Simulation summary

Co5Pb (space group Cmmm) by PBEsol+DMFT -> coefficient of the T-linear term in the electronic heat capacity 98.88 mJ/(mol K²)
ordered Ba0.5Sr0.5As2 (space group Pm) by r2SCAN+rVV10 -> formation energy relative to the convex hull 35 meV atom⁻¹, energy of cohesion 3.67 eV/atom, electronic DOS g(EF) 0.06 per eV per atom, bare Sommerfeld coefficient 0.45 mJ/(mol K²), theoretical density 5.36 g/cc
HfVGe (space group I4/mmm) by r²SCAN -> Cv(50 K) 16.2 J/(mol K), Cv(100 K) 42.6 J/(mol K), Cv(200 K) 63.6 J/(mol K), Cv(298 K) 69.3 J/(mol K), Cv(600 K) 73.5 J/(mol K), Cv(1000 K) 74.4 J/(mol K)
Ag7Au3In2 (space group Cmmm) by r²SCAN -> formation energy relative to the convex hull 101 meV atom⁻¹, energy of cohesion 2.95 eV/atom, electronic DOS g(EF) 0.27 per eV per atom, bare Sommerfeld coefficient 7.6 mJ/(mol K²), theoretical density 11.07 g/cc, formation energy E_f calculated with spin–orbit coupling (SOC) -0.016 eV/atom
L12 LaPb3 (space group Pm-3m) by PBEsol -> mean coefficient of linear thermal expansion at T = 300 K 17.39 ×10⁻⁶ K⁻¹, Grüneisen coefficient at a temperature of 300 K 2.024, Cp (300 K) 103.64 J/(mol K), absolute entropy at 298.15 K 216.12 J/(mol K) [measured: linear thermal expansion coefficient 17.7 10⁻⁶/K (298 K, thermal expansion measured between 77 and 900 K)]
Zr3FeN (space group Cmcm) by r²SCAN -> formation energy relative to the convex hull 47 meV atom⁻¹, energy of cohesion 6.15 eV/atom, electronic DOS g(EF) 0.68 per eV per atom, bare Sommerfeld coefficient 8.05 mJ/(mol K²), theoretical density 6.96 g/cc
monoclinic VTe2 (space group C2/m) by r2SCAN+rVV10 -> formation energy relative to the convex hull 93 meV atom⁻¹, energy of cohesion 3.77 eV/atom, electronic DOS g(EF) 0.53 per eV per atom, bare Sommerfeld coefficient 3.78 mJ/(mol K²), theoretical density 6.53 g/cc, formation energy E_f calculated with spin–orbit coupling (SOC) -0.453 eV/atom
Sr2YMoO6 (space group P21/c) by r2SCAN+U -> vibrational entropy S_vib at T = 50 K 17 J/(mol K), vibrational entropy S_vib at T = 100 K 64 J/(mol K), vibrational entropy S_vib at T = 200 K 158 J/(mol K), vibrational entropy S_vib at T = 298 K 233 J/(mol K), vibrational entropy S_vib at T = 600 K 389 J/(mol K), vibrational entropy S_vib at T = 1000 K 512 J/(mol K)
PtZn5Co3 (space group Imm2) by PBEsol+DMFT -> coefficient of the T-linear term in the electronic heat capacity 62.199 mJ/(mol K²)
ordered In0.2Ga0.4Al0.4P (space group I-4m2) by r²SCAN -> mean coefficient of linear thermal expansion at T = 300 K 3.815 ×10⁻⁶ K⁻¹, Grüneisen coefficient at a temperature of 300 K 0.583, Cp (300 K) 42.90 J/(mol K), absolute entropy at 298.15 K 50.66 J/(mol K)
Sc6Ge2Te3S (space group C2/m) by r²SCAN -> formation energy relative to the convex hull 17 meV atom⁻¹, energy of cohesion 4.85 eV/atom, electronic DOS g(EF) 0.38 per eV per atom, bare Sommerfeld coefficient 10.6 mJ/(mol K²), theoretical density 5.06 g/cc, formation energy E_f calculated with spin–orbit coupling (SOC) -1.368 eV/atom
spinel MnSc2Se4 by r²SCAN -> vibrational entropy S_vib at T = 50 K 26.6 J/(mol K), vibrational entropy S_vib at T = 100 K 84.7 J/(mol K), vibrational entropy S_vib at T = 200 K 179.9 J/(mol K), vibrational entropy S_vib at T = 298 K 244.3 J/(mol K), vibrational entropy S_vib at T = 600 K 362.6 J/(mol K), vibrational entropy S_vib at T = 1000 K 450.8 J/(mol K)
La6AlGe2 (space group Immm) by r²SCAN -> formation energy relative to the convex hull 59 meV atom⁻¹, energy of cohesion 4.44 eV/atom, electronic DOS g(EF) 0.62 per eV per atom, bare Sommerfeld coefficient 13.23 mJ/(mol K²), theoretical density 5.94 g/cc
NbMnSi (space group Pnma) by r²SCAN -> formation energy relative to the convex hull 0.0 meV atom⁻¹, energy of cohesion 5.39 eV/atom, electronic DOS g(EF) 0.30 per eV per atom, bare Sommerfeld coefficient 2.10 mJ/(mol K²), theoretical density 6.90 g/cc
Ca8Mn15SnSb16 (space group Cm), element: Sn by a learned potential, harmonic, at constant volume, without any electrons' part, on a structure that the potential relaxed and DFT didn't -> harmonic vibrational heat capacity at T = 298 K using a machine-learning force field (MLFF) 964 J/(mol K)
Sc2Au2Zn15 (space group R-3m) by r²SCAN -> formation energy relative to the convex hull 11 meV atom⁻¹, energy of cohesion 2.20 eV/atom, electronic DOS g(EF) 0.34 per eV per atom, bare Sommerfeld coefficient 15.2 mJ/(mol K²), theoretical density 8.38 g/cc, formation energy E_f calculated with spin–orbit coupling (SOC) -0.257 eV/atom
TaMo2S4 (space group C2/m), on the lattice of VMo2S4 by PBEsol+DMFT -> coefficient of the T-linear term in the electronic heat capacity 8.813 mJ/(mol K²)
VMo3N4 (space group P-6m2) by PBEsol+DMFT -> coefficient of the T-linear term in the electronic heat capacity 8.456 mJ/(mol K²)
CrSb3(PO4)6 (space group R3) by r2SCAN+U -> Cv(50 K) 71 J/(mol K), Cv(100 K) 201 J/(mol K), Cv(200 K) 408 J/(mol K), Cv(298 K) 534 J/(mol K), Cv(600 K) 724 J/(mol K), Cv(1000 K) 796 J/(mol K)
spinel MnFe2O4 (space group Fd-3m) by r2SCAN+U -> vibrational entropy S_vib at T = 50 K 4.9 J/(mol K), vibrational entropy S_vib at T = 100 K 25.2 J/(mol K), vibrational entropy S_vib at T = 200 K 79.1 J/(mol K), vibrational entropy S_vib at T = 298 K 128.1 J/(mol K), vibrational entropy S_vib at T = 600 K 234.5 J/(mol K), vibrational entropy S_vib at T = 1000 K 320.6 J/(mol K) [measured: standard entropy 37 cal/(mol K) (298 K)]
VRuIrGa (space group F-43m), (110) face, 4.2 Å film by PBEsol+DMFT -> coefficient of the T-linear term in the electronic heat capacity 6.736 mJ/(mol K²)
LaIrPd2Al4 (space group R-3m) by r²SCAN -> formation energy relative to the convex hull 83 meV atom⁻¹, energy of cohesion 5.04 eV/atom, electronic DOS g(EF) 0.38 per eV per atom, bare Sommerfeld coefficient 7.12 mJ/(mol K²), theoretical density 7.47 g/cc, formation energy E_f calculated with spin–orbit coupling (SOC) -0.827 eV/atom
Cs2CaF4 (space group I4/mmm) by r²SCAN -> Cv(50 K) 66.5 J/(mol K), Cv(100 K) 113.4 J/(mol K), Cv(200 K) 150.5 J/(mol K), Cv(298 K) 162.4 J/(mol K), Cv(600 K) 171.5 J/(mol K), Cv(1000 K) 173.6 J/(mol K)
NbCd3 (space group Pm-3m) by PBEsol -> minimum optical phonon frequency ω_min at the Γ point (imaginary modes negative) 110.0 cm⁻¹, mean coefficient of linear thermal expansion at T = 300 K 11.94 ×10⁻⁶ K⁻¹, Grüneisen coefficient at a temperature of 300 K 1.889, Cp (300 K) 99.68 J/(mol K), absolute entropy at 298.15 K 156.80 J/(mol K)